Calculated properties

r²SCAN+rVV10 with HSE06 band edges run on monoclinic SrPTe3 (P21/c), nitrogen atom occupying a phosphorus lattice site finished: emission width at 300 K (hole capture at charge -1) = 0.45 eV
r²SCAN with HSE06 band edges run on Al2Si2O7 (C2/c), B on Si's site (remark: further charges may be stable) finished: zero phonon line (electron capture at charge 0) = 5.29 eV, mean phonon energy (electron capture at charge 0) = 95 meV, emission peak if radiative (electron capture at charge 0) = 4.10 eV
r²SCAN run on TiNbC2 (R-3m) finished: wavelength (dip in reflectance) = 610 nm, reflectance (dip in reflectance) = 33 %
r²SCAN+rVV10 run on orthorhombic C15H14F2N2O (P21212) finished: electron density of states mass = 2.8 m_e, effective density of conduction states at 300 K = 1.2e+20 per cm³, distance to the next conduction band = 0.00 eV, hole mass = 8.4 m_e, hole density of states mass = 7.3 m_e, effective density of valence states at 300 K = 5e+20 per cm³
r²SCAN run on monoclinic In2ZrF6 (C2/m), -2% [100] uniaxial strain (remark: doubtful: the cell may not be fully relaxed) finished: lattice constant c = 7.192 Å, density = 4.187 g/cm³, mean transverse strain = 0.551 %
r²SCAN run on InScO3 (R3c) finished: mean electron effective mass = 0.40 m_e
r²SCAN+rVV10 run on rhombohedral Ag3TiF7 (R3m) finished: calculated widest gap near the Fermi level = 1.892 eV, calculated gap between filled and empty levels = 1.892 eV
HSE06 run on Zr2NbSn2Se10 (P3m1) finished: density of states within about 0.4 eV of the Fermi level = 0.144 states/eV per atom
rev-vdW-DF2 run on 2H-molybdenum disulphide (P63/mmc) finished: calculated band gap = 0.86 eV
a hybrid's calculation of manganese's light (HSE06 ΔSCF on r²SCAN+U's structure, scaled to measurement) run on rock-salt CaO (Fm-3m) finished: energy of Mn²⁺'s emission = 2.113 eV
the Bethe-Salpeter equation (on r²SCAN's bands) run on cubic K4MgI6 (Im-3m) finished: binding energy of the lowest singlet exciton by the Bethe-Salpeter equation = 0.672 eV, best-polarised oscillator strength of the first bright exciton = 6.1 per nm³, total oscillator strength of the first bright exciton = 6.05 per nm³, separation of the lowest singlet from the first that isn't dark = 0.000 meV, height of the first bright exciton above the lowest singlet = 0.000 meV
r²SCAN+rVV10 run on amorphous Hf84Nb16 oxide (remark: a learned potential made the glass) finished: mean Born charge (Hf) = 5.13 e, mean Born charge (Nb) = 5.90 e, mean Born charge (O) = -2.52 e
r²SCAN run on rhombohedral cesium hexafluorovanadate(V) (R-3m) finished: hole mass (in the ab plane) = 9.0 m_e, hole mass (along c) = 6.1 m_e
Boltzmann equation in r²SCAN+U run on CrF3 (R-3c) finished: share of the lattice thermal conductivity that is tunnelling between modes at 300 K by the Boltzmann equation in r2SCAN+U = 2.77 %, mean width of the phonons, as a share of their frequency, at 300 K by the Boltzmann equation in r2SCAN+U = 1.15 %
r²SCAN run on orthorhombic SrMg5Si3 (Cmcm) finished: colour CIELAB (L*) = 79, colour CIELAB (a*) = -1, colour CIELAB (b*) = -1, colour CIELAB (C*) = 1
r²SCAN+rVV10 run on rhombohedral FrTlCl2 (R-3m) finished: electron density of states mass = 0.45 m_e, effective density of conduction states at 300 K = 7.5e+18 per cm³, distance to the next conduction band = 1.87 eV, hole mass = 1.9 m_e, hole density of states mass = 6.8 m_e, effective density of valence states at 300 K = 4.5e+20 per cm³
r²SCAN+rVV10 run on CsHoS2 (P63/mmc) finished: nearest neighbours (Ho–S) = 2.75 Å, nearest neighbours (Cs–S) = 3.44 Å
r²SCAN run on tetragonal ZrRh5Zn2 (I4/mmm) finished: volume = 14.3 Å³/atom
r²SCAN run on orthorhombic gallium sesquisulfide (Imm2) finished: net magnetic moment = 0.00 μB/atom
r²SCAN+rVV10 run on SeO (P21) finished: calculated band gap = 1.09 eV
HSE06+D3(BJ) run on trigonal Mo3S3Se2Te (P3m1) finished: calculated gap between filled and empty levels = 0.093 eV
rev-vdW-DF2 run on monoclinic Mg2PdAu6 (C2/m), (010) slab, film thickness 3.9 Å finished: density of states within about 0.2 eV of the Fermi level = 0.398 states/eV per atom
r²SCAN run on Pd4Pt2Ag (R-3m) finished: mean Bader basin volume (Pd) = 14.9 Å³, mean Bader basin volume (Pt) = 16.2 Å³, mean Bader basin volume (Ag) = 15.2 Å³
r²SCAN + SOC run on trigonal NaPtAtO6 (P312) finished: valence spin splitting = 130 meV, conduction spin splitting = 39 meV, conduction spin splitting coefficient α = 0.30 eV Å
HSE06+D3 run on matlockite-type lead bromofluoride finished: elastic constant C33 = 53.9 GPa, elastic constant C44 = 23.4 GPa, elastic constant C66 = 33.9 GPa
r²SCAN run on monoclinic SrGeN2 (P21/c) finished: volume = 15.2 Å³/atom
r²SCAN run on tetragonal Rb2KCuF6 (I4/m) finished: calculated least direct gap = 2.34 eV
r²SCAN with the coupling to phonons run on PdBe2 (I4/mmm), spin-orbit: if heavy finished: Sommerfeld coefficient γ in r2SCAN, with any correction for spin-orbit coupling = 3.36 mJ/(mol K²)
PBEsol+DMFT run on cubic ZrPdNiSn (F-43m) finished: largest lasting moment of a d shell in the paramagnet = 0.076 μB, largest instantaneous moment of a d shell = 0.970 μB, mass enhancement of the quasiparticles = 1.173
r²SCAN run on hexagonal SrAuAl (P63/mmc) finished: interband ε2 (0.5 eV) = 46, interband ε2 (0.75 eV) = 12, interband ε2 (1 eV) = 7.1, interband ε2 (1.25 eV) = 15, interband ε2 (1.5 eV) = 15, interband ε2 (2 eV) = 6.8
r²SCAN+U run on BaMo(BO3)2 (P-1) finished: mean spins with what they induce (Mo) = 2 μB
GAM run on orthorhombic InAl2PSb2 (Imm2) finished: highest zone-centre vibration of the computed cell = 404.7 cm⁻¹